r2SCAN meta-GGA run on RbO2 (I4/mmm) finished: incompressibility = 26 GPa
DFT (PBEsol) run on Zn3CdSe4 (Cm) finished: G_VRH = 23.29 GPa, VRH-averaged elastic modulus E = 61.91 GPa, ν_VRH = 0.329, longitudinal acoustic velocity (polycrystalline average) = 4.099 km s⁻¹, transverse wave speed cT in a polycrystalline solid = 2.070 km s⁻¹
PBE+U run on Fe3NbLi4O8 (C2/m) finished: average volume per atom = 9.9 A^3/atom
r2SCAN+rVV10 run on CaRbCs2Cl5 (Pmc21) finished: calculated minimum direct band gap = 5.17 eV
DFT (PBEsol) run on gahnite (Al2ZnO4) finished: lowest zone-center optical phonon frequency (negative if imaginary) = 188.9 cm⁻¹, mean phonon thermal conductivity κph at a temperature of 300 K = 28.86 W/m-K, average lattice thermal conductivity of the isotopically pure crystal at 300 K = 29.67 W/m-K; vs measured: thermal conductivity = 27.3 W/(m K) (ceramic, 97.0% dense, xenon flash)
r2SCAN meta-GGA run on orthorhombic TlF (Pbcm) finished: average volume per atom = 21.9 A^3/atom; vs measured: volume = 21.68 Å³/atom (diffraction)
HSE06+D3 run on HgAgNO3 (Imm2) finished: calculated electronic band gap = 2.36 eV
EAM (force field) run on γ-AlTi (P4/mmm), at 4 GPa (remark: without LO-TO splitting) finished: maximum zone-center phonon frequency (no LO-TO splitting) = 439 cm⁻¹